Computed values

bromapatite (Ca5(PO4)3Br) by HSE06 => calculated Eg^dir 6.25 eV, calculated energy gap including spin-orbit interaction 6.24 eV
Y3Ag3TeS8 (R-3m, #166) by HSE06 => calculated Eg^dir 2.23 eV, calculated energy gap including spin-orbit interaction 2.16 eV, calculated lowest direct energy gap with spin–orbit effects 2.16 eV
Mn5GePo3 (P4/nmm) by HSE06 => calculated Eg^dir 1.10 eV
InSiSe3 (C2/m, #12) by HSE06 => calculated Eg^dir 1.68 eV, calculated energy gap including spin-orbit interaction 1.25 eV
C6H11NO (C2/c) by HSE06 => calculated Eg^dir 6.08 eV, calculated energy gap including spin-orbit interaction 6.06 eV
LiBa2Zr(PO4)3 (P63) by HSE06 => calculated Eg^dir 5.55 eV
C17H14ClFN2O (P-1, #2) by HSE06 => calculated Eg^dir 3.71 eV, calculated energy gap including spin-orbit interaction 3.68 eV
α-manganese(II) molybdate by HSE06 => calculated Eg^dir 3.24 eV, calculated energy gap including spin-orbit interaction 3.21 eV
niobium(V) fluoride (NbF5) (C2/m, #12) by LDA => calculated Eg^dir 5.04 eV
CeThS4 (P4/mmm, #123) by HSE06 => calculated Eg^dir 1.81 eV, calculated energy gap including spin-orbit interaction 1.56 eV, calculated lowest direct energy gap with spin–orbit effects 1.68 eV
FePtPaO6 (P-31c) by HSE06 => calculated Eg^dir 2.83 eV, calculated energy gap including spin-orbit interaction 2.82 eV
K4ZnSi2O7 (P-1, #2) by HSE06 => calculated Eg^dir 4.63 eV, calculated energy gap including spin-orbit interaction 4.49 eV
Sr4AsS2Cl (I4/mmm) by HSE06 => calculated Eg^dir 1.88 eV, calculated energy gap including spin-orbit interaction 1.81 eV
LuAu2ScSe2S2 (Pmc2_1, #26) by r²SCANh => calculated Eg^dir 2.45 eV, calculated energy gap including spin-orbit interaction 2.34 eV, ρ_calc 7.52 g/cm³, formation energy ΔEcp relative to the most competing phases 79 meV/atom
PbCuSF (P4/nmm, #129) by HSE06 => calculated Eg^dir 2.14 eV, calculated energy gap including spin-orbit interaction 1.70 eV, calculated lowest direct energy gap with spin–orbit effects 1.94 eV
C8H8Br2N2O3 (Cc, #9) by HSE06 => calculated Eg^dir 3.89 eV, calculated energy gap including spin-orbit interaction 3.84 eV
Na2Cd12S15 (P1) by HSE06 => calculated Eg^dir 1.45 eV, calculated energy gap including spin-orbit interaction 1.45 eV
Cs2TiW3O12 (R-3m, #166) by r2SCAN => calculated Eg^dir 3.00 eV, calculated energy gap including spin-orbit interaction 2.76 eV [expt.: CsTi0.5W1.5O6 (alloy, Fd-3m): band gap 3.5 eV (diffuse reflectance)]
indium manganite (MnInO3) (R3m, #160) by HSE06 => calculated Eg^dir 2.64 eV
m-lanthanum orthovanadate, on the r2SCAN structure by B3LYP => calculated Eg^dir 5.53 eV
Fe3(BO3)F3 (P6_3/m, #176) by HSE06 => calculated Eg^dir 3.88 eV
C12H13N3O5 (P-1) by HSE06 => calculated Eg^dir 4.10 eV, calculated energy gap including spin-orbit interaction 4.10 eV
Ba2Ca2P2Se (I4/mmm, #139) by HSE06 => calculated Eg^dir 1.16 eV, calculated energy gap including spin-orbit interaction 1.00 eV
Al2VTe4 (P-3m1, #164) by r²SCAN+rVV10 => calculated Eg^dir 0.67 eV